- Zn2CuTlAs2S6 in I222: DFT-r2SCAN calculated bandgap 1.46 eV
- SrThAs2 in R-3m: DFT-HSE06 calculated bandgap 0.74 eV
- PbHgLi2 in P4/mmm: DFT-HSE06 calculated bandgap 0.00 eV
- GaAg2NaCl6 in R3, on the lattice of NaAg2InCl6: GW (G₀W₀@r²SCAN) calculated bandgap 4.21 eV
- VZnCaO4 in Imma: HISS calculated bandgap 3.64 eV
- Cu9Ca2Sr in R-3m, -2% biaxial strain in the (0001) plane: DFT-r2SCAN calculated bandgap 0.00 eV
- lithium ozonide in Imm2: BLYP calculated bandgap 0.00 eV
- AuPtLaAg in R3m: DFT-HSE06 calculated bandgap 0.00 eV
- cesium copper tribromide in C222_1: DFT-HSE06 calculated bandgap 1.80 eV; vs observed: band gap 1.8 eV (orthorhombic, face-sharing octahedral dimers, powder, 300 K, diffuse reflectance UV-Vis)
- LiCu2N2 in I4/mmm: DFT-PBEsol calculated bandgap 0.00 eV
- PaK3F7 in Cm: DFT-HSE06 calculated bandgap 2.90 eV
- Hf4Y3LaO14 in R-3m, -1.5% biaxial strain in the (0001) plane: LAK calculated bandgap 4.38 eV
- BiSnCuSb in Pm: DFT-HSE06 calculated bandgap 0.00 eV
- Cu2Na4PSb in Amm2: DSH calculated bandgap 1.42 eV
- Ag2ZrF6 in C2/c: DFT-HSE06 calculated bandgap 4.25 eV
- Mg14SiBi in Amm2: DFT-r2SCAN calculated bandgap 0.00 eV
- Cu2SrO3 in Pmmn: DFT-PBEsol calculated bandgap 0.00 eV
- NiRh2V in P4/mmm: DFT-HSE06 calculated bandgap 0.00 eV
- TmHIBr in R3m: r²SCAN+rVV10 (remark: 4f levels left out) calculated bandgap 3.59 eV
- BiPrTl2S4 in P2/m: DFT-HSE06 (remark: 4f levels left out) calculated bandgap 1.36 eV
- Zn2Au8Si in Immm: DFT-HSE06 calculated bandgap 0.00 eV
- In2HgSe2 in R-3m: MN15 calculated bandgap 2.64 eV
- Co3Ru5 in Im-3m: DFT-HSE06 calculated bandgap 0.00 eV
- La2ZrO5 in Pnma: DFT-r2SCAN calculated bandgap 3.12 eV